Calculated properties

strontium bismuth oxide Sr4Bi2O [I4mm] | HSE06 hybrid DFT | calculated VBM–CBM gap 1.43 eV
rock-salt CsF [Fm-3m] | B3PW91 | calculated VBM–CBM gap 7.75 eV; vs measured: band gap 9.9 eV
rhombohedral PrOF | HSE06 hybrid DFT (remark: 4f levels left out) | calculated VBM–CBM gap 5.94 eV
Br5 Cs1 Ge2 [Cm] | HSE06+D3 | calculated VBM–CBM gap 1.99 eV
Be1 O4 P1 Rb1 [Pna2_1] | PBE0 | calculated VBM–CBM gap 7.75 eV
silver cobalt chloride AgCoCl3 [P3m1] | HSE06 hybrid DFT | calculated VBM–CBM gap 1.51 eV
barium nickel manganese oxide Ba2NiMn2O5 [I-4m2] | r2SCAN meta-GGA | calculated VBM–CBM gap 0.00 eV
thorium titanium oxide ThTi2O6 [C2/c] | HSE06 hybrid DFT | calculated VBM–CBM gap 4.91 eV
ordered AlP0.75As0.25 [P-4m2], in the Ga4P3As lattice | HSE06@PBE | calculated VBM–CBM gap 2.05 eV
gallium molybdenum oxide GaMoO4 [C2/m] | HSE06 hybrid DFT | calculated VBM–CBM gap 1.87 eV
Al1 Cl1 F4 In2 [P4/mmm] | HSE06 hybrid DFT | calculated VBM–CBM gap 2.78 eV
yttrium cobalt boride YCo2B2 [I4/mmm] | r2SCAN meta-GGA | calculated VBM–CBM gap 0.00 eV
cadmium manganese bromide CdMn2Br6 [P-31m] | r2SCAN+U+rVV10 | calculated VBM–CBM gap 3.41 eV
Na2V3O6F5 [Cc] | HSE06 hybrid DFT | calculated VBM–CBM gap 3.65 eV
zirconium tantalum carbide Zr2TaC3 [P-3m1] | rev-vdW-DF2 | calculated VBM–CBM gap 0.00 eV
B4 ZnO | HSE06 hybrid DFT | calculated VBM–CBM gap 2.51 eV; vs measured: band gap 3.37 eV (powder, 10 K, photoluminescence)
RbLuS2 [P63/mmc] | r2SCAN+rVV10 | calculated VBM–CBM gap 2.63 eV; vs measured: RbLuS2 (R-3m): band gap 4.0 eV (doped, band edge in photoluminescence excitation)
yttrium zinc aluminum carbide YZnAlC2 [P3m1] | DD-r2SCANH with spin-orbit coupling | calculated VBM–CBM gap 0.94 eV
Na2CuTaS4 [I-42m] | HSE06 hybrid DFT | calculated VBM–CBM gap 2.69 eV
ZrCl4 [C2/m] | r2SCAN+D4 | calculated VBM–CBM gap 3.62 eV
F4 H2 Mg1 [P2_1/c] | r2SCAN+rVV10 | calculated VBM–CBM gap 8.51 eV
GeSi3 [P-4m2] | GGA-PBE | calculated VBM–CBM gap 0.38 eV
cubic Li3Sb, -0.5% strain applied along the [111] axis | DFT-LDA | calculated VBM–CBM gap 0.75 eV; vs measured: unstrained Li3Sb (β, Fm-3m): band gap 1.25 eV
B1 SrTe | GGA-PBEsol | calculated VBM–CBM gap 1.59 eV; vs measured: smallest direct gap 3.6 eV (optical spectroscopy)